Calculated properties

1. MnCu₄Se₄ in I4̄2m, at 8 GPa: N12 volume 17 Å³ per atom
2. MnKCs₂F₆ in Fm3̄m: rVV10 volume 18 Å³ per atom
3. InB₃AsPSb₂ in P1: PET-OMat-S (machine-learned potential) volume 19 Å³ per atom
4. Ta₂SrNaO₆ in R3̄: PBEsol volume 13 Å³ per atom
5. Zr4N5 in C2/m: r²SCAN volume 13 Å³ per atom
6. InScSe₂ in R3m: r2SCAN+rVV10 volume 25 Å³ per atom
7. AlGa₂InSb₂As₂ in Cm, -1% uniaxial strain along [001]: SevenNet-0 (machine-learned potential) volume 28 Å³ per atom
8. Pt₃V in Pmmn: HSE06 volume 14 Å³ per atom [measured: Pt3V (Pm-3m): volume = 14.49 Å³/atom (diffraction)]
9. chalcostibite copper antimony disulfide: HSE06+D3(BJ) volume 20 Å³ per atom [measured: volume = 20.69 Å³/atom (diffraction)]
10. AlLaSr₂O₅ in P2₁/c: HSE06 volume 15 Å³ per atom
11. Fe7Ge in I4/mmm: PBEsol volume 11 Å³ per atom
12. pyrochlore Ti₂Eu₂O₇: r²SCAN volume 12 Å³ per atom [measured: volume = 12.08 Å³/atom (293 K, diffraction)]